Calculated properties

PBE gives the (111) surface of Lu3In5 (Cmcm) a surface energy of 0.8 J/m2.
r²SCAN predicts that Zr4Sb2H (I4mm) has a G-modulus of 38 GPa and a tensile modulus of 104 GPa.
r2SCAN+rVV10 gives Br2ClF (P2_1/m) a volume of 25 Å3/atom.
HSE06 predicts that CsSnP (P63mc) has a calculated minimum direct band gap of 1.02 eV.
r²SCAN gives BaCrSe3 (P6_3/mmc) a density of 5.60 g/cc, an energy relative to competing phases of 81 meV atom⁻¹, an E_coh of 3.94 eV per atom and a DOS at the Fermi level of 0.93 per eV per atom.
r²SCAN predicts that WGeSi (I4mm) has a mean density of states in a window of roughly ±0.2 eV centred on EF of 0.102 states/eV per atom, a modulus of rigidity (Hill average) of 175.1 GPa, an E_VRH of 411.0 GPa, a single-crystal elastic constant C11 of 394.5 GPa, a single-crystal elastic constant C12 of 123.0 GPa and a single-crystal elastic constant C13 of 97.05 GPa.
r2SCAN+rVV10 predicts that Cs2AgAuCl6 (P2_1) has a density of 4.30 g/cc, an energy relative to competing phases of 82 meV atom⁻¹ and an E_coh of 2.94 eV per atom.
HSE06@PBE gives Ag2HfMoO6 (R-3) a calculated minimum direct band gap of 2.836 eV.
VASP (PBEsol with hybrid band edges) predicts that 10^18.3 cm⁻³ P-doped ZnTe from growth at 625 °C and anion share 0.8 has a log10 of the hole concentration in cm⁻³ of 18.15, a solid solubility as log10(atoms/cm³) of 17.72 and a dopant supersaturation of 0.201 eV.
r²SCAN predicts that Nb4Ir4Be3Ga4 (P-43m) has a volume of 15 Å3/atom.
LDA gives rutile MnO2 (remark: not the ground state) a magnetization M of 1.0 Bohr magnetons per atom.
SevenNet-l3i5 (machine-learned potential) predicts that hcp Mg (P6_3/mmc) (+1.5% (0001) biaxial strain, out-of-plane dimension fixed) has a lowest optical phonon frequency at Γ (imaginary shown as negative) of 110.1 1/cm.
PBEsol predicts that B2 CoAl (Pm-3m) (remark: without LO-TO splitting) has a highest phonon wavenumber at q = 0 (without LO–TO splitting) of 341 1/cm.
r²SCAN predicts that RuOCl2F (P42/mnm) has a volume of 21 Å3/atom.
PBEsol predicts that CdAs2 (I4_122) ((001) biaxial strain, ε = -0.8%) has an a of 7.893 angstrom, a c lattice constant of 4.705 angstrom, a density of 5.942 g/cc, an average nearest-neighbor distance ⟨dNN⟩ of 2.531 angstrom, a shortest center-to-vertex distance in the As coordination polyhedron of 2.453 angstrom and a first-shell As bond distance (max.) of 2.685 angstrom. In the lab, unstrained CdAs2 (I4122) shows a = 7.95, c = 4.67 Å (powder, X-ray diffraction) and a density of 5.86 g/cm³ (293 K).
r²SCAN gives RbLu2OF5 (P3m1) a volume of 15 Å3/atom.
r2SCAN+rVV10 predicts that CsTh2S6 (Immm) has a planar-surface αs of 65 %, a plasmonic quality factor −ε1/ε2 at 633 nm of 0.00, a reflectance at 633 nm of 28 % and a variation of reflectance R with polarisation at 633 nm of 29 points.
LDA gives B1 CaS ((001) biaxial strain, ε = +1.6%) a ΔE vs. the undeformed cell of 5.688 meV atom⁻¹ and an average in-plane stress (tensile positive) of 2.511 GPa.
GFN1-xTB (tight binding) predicts that rock salt TiC (at 3 GPa) (remark: without LO-TO splitting) has a highest phonon wavenumber at q = 0 (without LO–TO splitting) of 392 1/cm.
PBEsol gives wurtzite ZnS (P6_3mc) (at 8 GPa) a dilatation ΔV/V of -7.872 %.
PBE predicts that ordered Si0.5Ge0.5 (Pmma) ((001) biaxial strain, ε = -0.5%) has a volume of 22 Å3/atom.
PET-OMat-S (machine-learned potential) gives CsCl-type IrAl (-1.5% (001) biaxial strain, out-of-plane dimension fixed) a lowest optical phonon frequency at Γ (imaginary shown as negative) of 299.2 1/cm.
r2SCAN+rVV10 gives BaP3 (C2/m) a density of 3.95 g/cc, an energy relative to competing phases of 31 meV atom⁻¹ and an E_coh of 4.03 eV per atom.
HSE06 gives Li2SiF6 (P4_2/mnm) a magnetization M of 0.0 Bohr magnetons per atom.
r²SCAN predicts that Sr5Cr4O9 (Immm) has an enthalpy of formation of -2.6 eV per atom.
r2SCAN+rVV10 predicts that CH9P2O2N (P1) has a density of 1.38 g/cc, an energy relative to competing phases of 167 meV atom⁻¹ and an E_coh of 3.59 eV per atom.
r²SCAN gives BaYCuFeO5 (P4/nmm) a magnetization M of 0.0 Bohr magnetons per atom.
r²SCAN gives Co2BeB2 (P4/mbm) a density of 6.42 g/cc, an E_coh of 5.40 eV per atom and a DOS at the Fermi level of 0.30 per eV per atom.
r²SCAN predicts that CdAu(CN)3 (P21/m) has a volume of 18 Å3/atom.
r2SCAN+rVV10 gives TlLuSb2O8 (Imm2) a G-modulus of 48 GPa and a tensile modulus of 131 GPa.
PBE predicts that Mg2Ir5B2P (P4/mbm) has a magnetization M of 0.0 Bohr magnetons per atom.
r²SCAN gives Zr3Co (Cmcm) (no spin) a volume of 20 Å3/atom. Experimentally, Zr3Co (Cmcm) has a volume of 19.83 Å³/atom (diffraction).